Calculated properties

DFT (r2SCAN) run on monoclinic magnesium sulfite (MgSO3) in P21/c finished: formation energy = -1.99 eV atom⁻¹; vs measured: MgSO3 (phase not stated): formation enthalpy = -241 kcal/mol (298 K)
DFT (PBEsol) run on trigonal TiAgAl3 in P3m1 finished: 589 nm reflectivity = 42.51 %, real refractive index (589 nm) = 2.989, Im(ñ) at 589 nm = 2.210, real refractive index (193 nm) = 0.727, Im(ñ) at 193 nm = 2.228
OFR2 run on Mo2GaC in R-3m, on the lattice of Cr2GaC finished: DOS near EF (about ±0.2 eV) = 0.884 states/eV per atom, average Fermi velocity = 3.633 10⁵ m/s
r2SCAN+rVV10 run on PdCoO2(0001)/B4C(010) (remark: this method failed a lab check: work of separation) finished: separation work = 4.87 J m-2
hybrid DFT (HSE06) run on triclinic C10H8N2O2S2Sn in P-1 finished: calculated direct gap Eg^dir = 3.45 eV, calculated band-gap energy (incl. SOC) = 3.33 eV, calculated smallest same-k valence-to-conduction gap with SOC = 3.45 eV
r2SCAN+rVV10 run on triclinic C13H10CdCl2N6 in P-1 finished: ⟨V_Bader⟩(Cd) = 18.4 Å3, ⟨V_Bader⟩(C) = 9.4 Å3, ⟨V_Bader⟩(N) = 14.9 Å3, ⟨V_Bader⟩(H) = 5.7 Å3, ⟨V_Bader⟩(Cl) = 35.5 Å3
r2SCAN+rVV10 run on monoclinic Cs2Sn2SeS2 in C2/m finished: E(VB) − E(VB−1) = 0.69 eV
r2SCAN+rVV10 with HSE06 band edges run on alpha-GeTe in R3m, interstitial H, in the growth that favours it most finished: defect formation energy ΔHD,q (q = +1, EF = EV) = 1.41 eV, defect formation energy ΔHD,q (q = 0, EF = EV) = 1.96 eV, defect formation energy ΔHD,q (q = -1, EF = EV) = 2.20 eV
DFT (r2SCAN) run on aluminum substitutional impurity on the silicon site at the interface between Mo(110) and 4H-SiC(0001), 1.22×10¹⁴ per cm² (remark: the cell has a built-in field; a lone dopant may differ; an idealized interface; this method failed its lab check on Si and Ge) finished: electron SBH = 2.10 eV, SBH for holes = 0.50 eV
HSE06 + spin-orbit coupling run on trigonal K2PtC2 in P-3m1, negative charge carriers (e⁻) finished: absolute Seebeck coefficient S(T = 600 K) at doping level N = 1e+18 cm⁻³ = -565 μV K⁻¹, absolute Seebeck coefficient S(T = 600 K) at doping level N = 1e+19 cm⁻³ = -368 μV K⁻¹, absolute Seebeck coefficient S(T = 600 K) at doping level N = 1e+20 cm⁻³ = -183 μV K⁻¹, absolute Seebeck coefficient S(T = 600 K) at doping level N = 1e+21 cm⁻³ = -56 μV K⁻¹
DFT (r2SCAN) run on TiCu4Sn in F-43m finished: interband contribution to ε2 at 3 eV = 14, interband contribution to ε2 at 5 eV = 7.8
r2SCAN with HSE06 band edges run on monoclinic BaBiO3 in C2/m, O vacancy, site 8j at 0.04 0.26 0.3 (remark: further charges may be stable) finished: trap level Et − Ev (+2/+1) = 0.67 eV, trap depth Ec − Et (+2/+1) = 0.01 eV, trap level Et − Ev (+1/0) = 0.68 eV, trap depth Ec − Et (+1/0) = 0.00 eV
r2SCAN+rVV10 run on rhombohedral BaAcSbTe in R3m finished: ⟨V_Bader⟩(Ba) = 29.9 Å3, ⟨V_Bader⟩(Ac) = 28.7 Å3, ⟨V_Bader⟩(Sb) = 53.1 Å3, ⟨V_Bader⟩(Te) = 52.6 Å3
r2SCAN+rVV10 run on Cs2CaMgAs2 in Ibam finished: me* (DOS) = 0.59 mₑ, conduction band effective density of states Nc at 300 K = 1.1e+19 cm^-3, ΔE to next CB = 0.25 eV, hole eff. mass = 1.9 mₑ, effective hole mass for density of states calculations = 5.4 mₑ, valence-band effective DOS at 300 K = 3.2e+20 cm^-3
DFT (PBEsol) run on tetragonal LaTa2Si2 in I4/mmm finished: DOS near EF (about ±0.2 eV) = 0.367 states/eV per atom
DFT (r2SCAN) run on hexagonal MgCo3Ru3P4 in P-6m2 finished: rigidity modulus = 89.0 GPa, elastic modulus = 234 GPa, lateral contraction ratio ν = 0.31, D_calc = 7.63 g/cm^3, B = 205 GPa, universal anisotropy index A^U = 0.55
r2SCAN+U run on trigonal Sr3Fe2ZrO9 in P-3m1 (remark: metallic, and in good metals electrons carry most of the heat) finished: Pugh ratio (K/G) = 1.71, longitudinal wave velocity = 7.21 km/s, shear-wave speed cs = 4.13 km/s, average sound velocity = 4.59 km/s, Debye temperature TD = 593 K, lower limit of lattice thermal conductivity = 1.6 W/mK
r2SCAN+U run on Fe2CrO5 in Cmcm finished: effective hole mass parallel to b = 2.7 mₑ, mh* along c = 4.9 mₑ, a-axis hole effective mass = 8.2 mₑ
r2SCAN+U run on rhombohedral Mn2InTaO6 in R3 finished: hole eff. mass (ab plane) = 3.2 mₑ, mh* along c = 7.4 mₑ
r2SCAN+rVV10 run on rhombohedral titanium ditelluride (TiTe2) in R-3m finished: ⟨V_Bader⟩(Ti) = 10.9 Å3, ⟨V_Bader⟩(Te) = 40.1 Å3
hybrid DFT (HSE06) run on Tl3AsSe3 in R3m finished: mean atomic volume = 30.9 Å3/atom; vs measured: volume = 28.50 Å³/atom (diffraction)
hybrid DFT (HSE06) run on MgF2·2H2O in C2/m finished: calculated bandgap = 7.70 eV
r2SCAN + spin-orbit coupling run on orthorhombic bismuth selenide, negative charge carriers (e⁻) (remark: The undoped crystal's own electrons and holes change the coefficient by 10 μV/K or more up to 10¹⁹ per cm³ at 900 K, and the second set's often at heavier doping and lower temperature too. Those values hang on the gap, and on giving electrons and holes the same relaxation time. r2SCAN usually makes a gap too narrow. HSE06 gives these bands a gap of 0.99 eV) finished: absolute Seebeck coefficient S(T = 600 K) at doping level N = 1e+18 cm⁻³ = -569 μV K⁻¹, absolute Seebeck coefficient S(T = 600 K) at doping level N = 1e+19 cm⁻³ = -377 μV K⁻¹, absolute Seebeck coefficient S(T = 600 K) at doping level N = 1e+20 cm⁻³ = -187 μV K⁻¹, absolute Seebeck coefficient S(T = 600 K) at doping level N = 1e+21 cm⁻³ = -60 μV K⁻¹
DFT (PBEsol) run on monoclinic ScFe10Si2 in C2/m finished: phonon contribution to the resistivity at T = 300 K along the best-conducting axis = 71.48 uOhm cm, mean spin polarisation of the phonon-limited current = 49 %, magnitude of the mean phonon-limited current spin polarization = 49 %, maximum current spin polarization in any direction (electron–phonon scattering only) = 63 %
DFT (r2SCAN) run on monoclinic ordered MgSiAs1.5P0.5 in C2, at 600 K finished: lattice thermal conductivity = 7.9 W/mK, κ_lat without phonon-isotope scattering = 7.9 W/mK, lattice thermal conductivity at a grain size of 100 nm = 4.0 W/mK, phonon thermal diffusivity = 4.5 mm²/s, isochoric volumetric heat capacity = 1.76 MJ/(m³ K), anharmonic linewidth/frequency (heat-capacity-weighted, %) = 1.6
r2SCAN+U run on rhombohedral tungsten trioxide (WO3) in R3c finished: D_calc = 7.17 g/cm^3, ΔE vs. competing phases = 9 meV/atom; vs measured: WO3 (P21/c): density = 7.16 g/cm³ (crystalline, approximate)
r2SCAN with HSE06 band edges run on tetragonal scheelite bismuth vanadate in I41/a, substitutional Ce on the Bi site finished: 300 K emission peak width (FWHM) for capture of a VBM hole by the 0 charge state = 0.52 eV
r2SCAN with HSE06 band edges run on orthorhombic calcium magnesium silicide (CaMgSi) in Pnma, Tb_Ca, in the growth that favours it most finished: defect formation energy ΔHD,q (q = +1, EF = EV) = 0.21 eV, defect formation energy ΔHD,q (q = 0, EF = EV) = 0.49 eV
r2SCAN with HSE06 band edges run on half-Heusler YNiSb, Va_Y finished: trap level Et − Ev (0/-1) = 0.13 eV, trap depth Ec − Et (0/-1) = 0.31 eV, trap level Et − Ev (-1/-2) = 0.31 eV, trap depth Ec − Et (-1/-2) = 0.13 eV
DFT (r2SCAN) run on tetragonal VRh2Ga(100) surface in I4/mmm, 7.8 Å film finished: DOS near EF (about ±0.2 eV) = 0.677 states/eV per atom, spin polarisation in the vicinity of the Fermi level = 9.47 %, largest on-site spin moment = 1.964 μ_B
r2SCAN+rVV10 run on monoclinic ordered GeTe0.8Se0.2(11-1) surface in C2/m, terminated by half a plane of Se over Ge, from the bulk band edges finished: surface ionisation energy = 4.31 eV
a learned potential run on glassy gallium-germanium-selenium-sulfur (8 at.% Ga, 13 at.% Ge, 52.1 at.% Se and 26.9 at.% S) finished: mass density ρm = 3.619 g/cm^3, atomic density = 33.634 atoms/nm³, mean coordination number ⟨r⟩ = 2.449